| formula | symmetry | system | method | remark | result | observed |
|---|---|---|---|---|---|---|
| orthorhombic Co14FeGa | Cmmm | - | DFT-r2SCAN | - | enthalpy of formation 0.0 eV atom⁻¹ | - |
| P63mc InN(11-20)/P-3m1 MgBe2N2(10-11) interface | - | - | r²SCAN+rVV10 | - | ideal work of separation 1.15 J m⁻²; minimum distance across the interface d_min 1.72 Å; interfacial dipole shift 0.490 eV | - |
| monoclinic Co2PdSn4 | C2/m | +1.6% biaxial strain in the (100) plane, other dimensions held | DFT-PBEsol | - | computed band-gap energy 0.0 eV | - |
| orthorhombic In2STe2 | Imm2 | - | r²SCAN+rVV10 | - | second-order elastic constant C44 15.6 GPa; second-order elastic constant C55 19.4 GPa; second-order elastic constant C66 7.2 GPa | - |
| Pa-3 RuSe2(100)/Fm-3m NaBr(100) interface | - | - | r²SCAN+rVV10 | - | ideal work of separation 0.519 J m⁻²; minimum distance across the interface d_min 2.90 Å; interfacial dipole shift 0.855 eV | - |
| tetragonal Ag2BiLaO2S2 | P4mm | - | DFT-r2SCAN | - | electron density-of-states effective mass 0.30 mₑ; effective density of states at the conduction band edge at 300 K 4.1e+18 cm^-3; splitting between the lowest and second-lowest conduction bands 1.77 eV; effective hole mass 1.7 mₑ; m*_DOS,h 6.0 mₑ; effective density of states for holes at T = 300 K 3.7e+20 cm^-3 | - |
| monoclinic MoN3Y | C2/c | - | DFT-r2SCAN | - | average volume per atom 15 Å3/atom | - |
| orthorhombic stannous sulfide (SnS) | Pnma | - | DFT-r2SCAN | a coarse k-mesh leaves it low | high-frequency dielectric constant 12.1 | electronic permittivity 19 (single crystal, along b, 300 K, oscillator fit to polarised far-infrared reflectivity) |
| Sc5Hf2N7 | C2/m | - | DFT-r2SCAN | - | ΔR between polarizations at 633 nm 12 points; ⟨ε2^inter⟩ (λ = 800–2500 nm) 1.5; average C_abs/V of a small sphere in water (λ = 700–1350 nm) 37.3 μm² per μm³; average C_abs/V of a small sphere in water (λ = 400–700 nm) 6.5 μm² per μm³ | - |
| MnSnF4 | P-1 | (001) surface, ending in Sn over 2 F, from the bulk band edges | DFT-HSE06 | - | E_vac − E_CBM 2.0 eV | - |
| rhombohedral Fe11Si4V | R-3m | - | DFT-r2SCAN | - | shortest Fe–Si distance 2.38 Å; shortest Fe–Fe bond length 2.41 Å; shortest V–Fe distance 2.42 Å | - |
| AuGeTe | Pmn21 | - | r²SCAN+rVV10 | - | average volume per atom 26 Å3/atom | - |
| tetragonal Ag2GeMgSe4 | I-4 | -0.8% uniaxial strain along [100] | B1WC | - | computed band-gap energy 1.5 eV | - |
| Ti-terminated Ti2AlN(0001) (211 MAX type) covered by Pt(001) | - | - | r²SCAN+rVV10 | this method failed its lab check | ideal work of separation 6.56 J m⁻²; W_adh (upper limit 2 × metal surface energy) 5.00 J m⁻²; Young's contact angle 0 ° | - |
| amorphous In0.8Mg0.2O1.4 on monolayer WSe2 | - | - | r²SCAN with hybrid band edges | a learned potential made the glass; this method failed its lab check | conduction band discontinuity ΔEc (positive if higher in In0.8Mg0.2O1.4) -1.091 eV; valence band discontinuity ΔEv (positive if higher in WSe2) 2.159 eV | - |
| alpha-elemental bismuth | - | +3% uniaxial strain along [1-100] | DFT-PBEsol | doubtful: it relaxed to a cell whose proportions differ from the given one's by over 8% | min. optical phonon freq. at Γ (imag. as negative) 56.52 cm^-1 | - |